[r2SCAN+rVV10] C12H26Cl4N2O2Pt (P-1): formation energy = -0.33 eV/atom
[r2SCAN+rVV10] ZrTe2 (R-3m): formation energy = -1.04 eV/atom [measured: ZrTe2 (P-3m1): formation enthalpy -294.1 kJ/mol, or -1.016 eV/atom (powder, 298.15 K, fluorine combustion calorimetry)]